Computed values

According to PBEsol, layered LiCoO2 [R-3m] has a lowest Γ-point phonon frequency excluding acoustic modes (imaginary reported as negative) of 247.3 cm⁻¹, a directionally averaged linear coefficient of thermal expansion (CTE) at 300 K of 11.29 ppm/K, a CTE perpendicular to c at 300 K of 7.959 ppm/K, a c-axis coefficient of thermal expansion (CTE) at 300 K of 17.95 ppm/K, a mean Gruneisen parameter ⟨γ⟩ (300 K) of 1.388 and an isobaric heat capacity at 300 K of 72.84 J/(mol K). Experimentally, it has a linear thermal expansion coefficient of 13 10⁻⁶/K (polycrystal, 95% dense, 323 to 673 K, dilatometry) and a heat capacity of 71.56 J/(mol K) (298.15 K, adiabatic calorimetry). At the PBEsol level, L12 ZrAl3 [Pm-3m] shows a directionally averaged linear coefficient of thermal expansion (CTE) at 300 K of 11.29 ppm/K, a mean Gruneisen parameter ⟨γ⟩ (300 K) of 1.658, an isobaric heat capacity at 300 K of 92.24 J/(mol K) and an absolute entropy at 298.15 K of 100.32 J/(mol K). In experiments on ZrAl3 (tetragonal, I4/mmm), the linear thermal expansion coefficient is 12.1 10⁻⁶/K. At the a learned potential, harmonic, at constant volume, on a structure that the potential relaxed and DFT didn't level, BaMgS2 [Cmc21] shows a harmonic heat capacity at 298 K by a learned potential of 91.2 J/(mol K). At the PET-OMAD-S (machine-learned potential) level, trigonal Cu1 S2 Sc1 [P3m1] shows an absolute entropy at 298.15 K of 113.88 J/(mol K). According to a learned potential, quasi-harmonic to first order, at constant pressure, on a structure that the potential relaxed and DFT didn't, tetragonal As2 Nd1 Ni2 [I4/mmm] has a molar heat capacity C_p at 300 K using a machine-learning force field of 122.0 J/(mol K). According to PET-OMAD-S (machine-learned potential), hexagonal Ir1 Ru1 [P-6m2] has a lowest Γ-point phonon frequency excluding acoustic modes (imaginary reported as negative) of 180.9 cm⁻¹, a directionally averaged linear coefficient of thermal expansion (CTE) at 300 K of 6.638 ppm/K, a CTE perpendicular to c at 300 K of 5.565 ppm/K, a c-axis coefficient of thermal expansion (CTE) at 300 K of 8.785 ppm/K, a mean Gruneisen parameter ⟨γ⟩ (300 K) of 2.469 and an isobaric heat capacity at 300 K of 47.44 J/(mol K). At the r2SCAN, harmonic, at constant volume level, monoclinic Br2 Sr1 [C2/m] shows a harmonic vibrational heat capacity at 298 K calculated with r2SCAN of 73.2 J/(mol K). Experimentally, Br2 Sr1 (P4/n) has a heat capacity of 75.3 J/(mol K) (298 K). At the PBEsol level, zircon-type LuVO4 [I41/amd] (at a pressure of 3 GPa) shows a lowest Γ-point phonon frequency excluding acoustic modes (imaginary reported as negative) of 77.52 cm⁻¹, a directionally averaged linear coefficient of thermal expansion (CTE) at 300 K of 2.642 ppm/K, a mean Gruneisen parameter ⟨γ⟩ (300 K) of 0.517, an isobaric heat capacity at 300 K of 111.36 J/(mol K) and an absolute entropy at 298.15 K of 121.08 J/(mol K). Experiment gives LuVO4 (zircon, I41/amd) at ambient pressure a linear thermal expansion coefficient of 6.34 10⁻⁶/K (298 to 1273 K, average over axes, high-temperature XRD). According to a learned potential, harmonic, on a structure that the potential relaxed and DFT didn't, LiZr2RhIn2 [P4/mmm] has a first phononic band gap edge ratio from a machine-learned interatomic potential (upper/lower, 1 when there is no gap) of 1.64, a zero-point energy from a machine-learned potential of 29.3 meV atom⁻¹ and a vibrational entropy at 298 K from a machine-learning potential of 220.8 J/(mol K). At the r2SCAN, harmonic, at constant volume level, orthorhombic Be4 Cu1 Sc1 [Cmmm] shows a harmonic vibrational heat capacity at 298 K calculated with r2SCAN of 111.6 J/(mol K). At the a learned potential, quasi-harmonic to first order, at constant pressure, on a structure that the potential relaxed and DFT didn't level, hexagonal As1 B1 O3 Sr3 [P63/mmc] shows a molar heat capacity C_p at 300 K using a machine-learning force field of 158.4 J/(mol K). According to a learned potential, quasi-harmonic to first order, at constant pressure, on a structure that the potential relaxed and DFT didn't, orthorhombic Tm3 Zn11 [Immm] has a molar heat capacity C_p at 300 K using a machine-learning force field of 346 J/(mol K). At the PET-OMAD-S (machine-learned potential) level, rhombohedral I1 P1 Sr2 [R-3m] shows an absolute entropy at 298.15 K of 170.36 J/(mol K). According to PBE, tetragonal F2 K1 Rb1 [P4/mmm] has a directionally averaged linear coefficient of thermal expansion (CTE) at 300 K of 38.43 ppm/K, a mean Gruneisen parameter ⟨γ⟩ (300 K) of 1.710, an isobaric heat capacity at 300 K of 101.68 J/(mol K) and an absolute entropy at 298.15 K of 155.40 J/(mol K). At the a learned potential, harmonic, at constant volume, on a structure that the potential relaxed and DFT didn't level, Ba2InO2N [Cmc21] shows a harmonic heat capacity at 298 K by a learned potential of 130.8 J/(mol K). At the PBEsol, harmonic, at constant volume level, cubic As1 Ca3 Cl3 [Pm-3m] shows an isochoric heat capacity at T = 298 K from harmonic lattice dynamics (DFT-PBEsol) of 165.9 J/(mol K). According to PBEsol, rock-salt RbF [Fm-3m] has a directionally averaged linear coefficient of thermal expansion (CTE) at 300 K of 33.82 ppm/K, a mean Gruneisen parameter ⟨γ⟩ (300 K) of 1.656, an isobaric heat capacity at 300 K of 50.52 J/(mol K) and an absolute entropy at 298.15 K of 80.46 J/(mol K). Experimentally, RbF (Fm-3m) has a linear thermal expansion coefficient of 27.5 10⁻⁶/K (295 K), a Grüneisen parameter of 1.411 (rock salt, single crystal, 295 K, ultrasonic pulse), a heat capacity of 50.7 J/(mol K) (298 K) and a standard entropy of 18 cal/(mol K) (298 K). According to r2SCAN, harmonic, rhombohedral C4 Er1 Nb3 [R-3m] has a r2SCAN ratio of the top to the bottom of the first phonon gap (1 if gapless) of 1.65, a r2SCAN ZPE of 66.3 meV atom⁻¹ and a harmonic vibrational entropy at 298 K from r2SCAN of 155.2 J/(mol K). At the a learned potential, quasi-harmonic to first order, at constant pressure, on a structure that the potential relaxed and DFT didn't level, cubic Mg1 Pd1 Tb2 [Fm-3m] shows a molar heat capacity C_p at 300 K using a machine-learning force field of 102.0 J/(mol K). According to a learned potential, harmonic, at constant volume, on a structure that the potential relaxed and DFT didn't, cubic Ba2 O6 Ti1 Zr1 [Fm-3m] has a harmonic heat capacity at 298 K by a learned potential of 204 J/(mol K). According to PBEsol, Cu has a mean Gruneisen parameter ⟨γ⟩ (300 K) of 2.049, an isobaric heat capacity at 300 K of 24.17 J/(mol K) and an absolute entropy at 298.15 K of 30.97 J/(mol K). In experiments on it, the Grüneisen parameter is 1.96 (fcc), the heat capacity is 24.8 J/(mol K) (fcc, 293 K) and the standard entropy is 33.3 J/(mol K) (fcc, 298 K). At the r2SCAN+rVV10, harmonic, at constant volume level, rhombohedral Ac3 Fr2 Po4 Sb1 [R-3m] shows a harmonic vibrational heat capacity at 298 K calculated with r2SCAN of 247 J/(mol K). According to PBEsol, quasi-harmonic to first order, at constant pressure, with the electrons' part, if any, NaCdBi [F-43m] has a C_p at 300 K (PBEsol) of 75.6 J/(mol K). According to PBEsol, harmonic, at constant volume, tetragonal Bi1 N2 Th2 [I4/mmm] (element: Bi) has an isochoric heat capacity at T = 298 K from harmonic lattice dynamics (DFT-PBEsol) of 106.0 J/(mol K). According to PBEsol, quasi-harmonic to first order, at constant pressure, with the electrons' part, if any, CaOs4Sb12 skutterudite has a C_p at 300 K (PBEsol) of 425 J/(mol K). According to PBEsol, quasi-harmonic to first order, at constant pressure, with the electrons' part, if any, tetragonal La1 P2 Ru2 [I4/mmm] has a C_p at 300 K (PBEsol) of 113.5 J/(mol K). According to PET-OMAD-S (machine-learned potential), rhombohedral Hg1 Se2 Zn1 [R3m] has a lowest Γ-point phonon frequency excluding acoustic modes (imaginary reported as negative) of 31.33 cm⁻¹, a directionally averaged linear coefficient of thermal expansion (CTE) at 300 K of 4.261 ppm/K, a mean Gruneisen parameter ⟨γ⟩ (300 K) of 0.446, an isobaric heat capacity at 300 K of 96.28 J/(mol K) and an absolute entropy at 298.15 K of 173.52 J/(mol K). At the PET-MAD, harmonic, at constant volume, on a structure that the potential relaxed and DFT didn't level, cubic Rh3 Sn1 [Pm-3m] shows a harmonic heat capacity at 298 K by a learned potential of 95.6 J/(mol K). At the PBEsol, quasi-harmonic to first order, at constant pressure, with the electrons' part, if any level, orthorhombic B4 Th1 V1 [Cmmm] shows a C_p at 300 K (PBEsol) of 101.4 J/(mol K). According to PBEsol, B2 TaW has a directionally averaged linear coefficient of thermal expansion (CTE) at 300 K of 5.324 ppm/K, a mean Gruneisen parameter ⟨γ⟩ (300 K) of 1.732, an isobaric heat capacity at 300 K of 49.02 J/(mol K) and an absolute entropy at 298.15 K of 69.64 J/(mol K). At the PET-MAD, harmonic (on a structure that the potential relaxed and DFT didn't) level, tetragonal Hf1 Se1 Ta1 [P4/nmm] shows a first phononic band gap edge ratio from a machine-learned interatomic potential (upper/lower, 1 when there is no gap) of 1, a zero-point energy from a machine-learned potential of 22.8 meV atom⁻¹, a vibrational entropy at 298 K from a machine-learning potential of 120.0 J/(mol K) and a harmonic heat capacity at 298 K by a learned potential of 72.6 J/(mol K). According to PBEsol, BN [F-43m] has a directionally averaged linear coefficient of thermal expansion (CTE) at 300 K of 1.635 ppm/K, a mean Gruneisen parameter ⟨γ⟩ (300 K) of 0.830, an isobaric heat capacity at 300 K of 16.226 J/(mol K) and an absolute entropy at 298.15 K of 6.718 J/(mol K). As measured, BN (F-43m) has a linear thermal expansion coefficient of 4.8 10⁻⁶/K (zincblende, 294 to 773 K) and a heat capacity of 15.97 J/(mol K) (cubic (zincblende), 300 K). As measured, BN (hexagonal, P63/mmc) has a standard entropy of 14.8 J/(mol K) (298 K).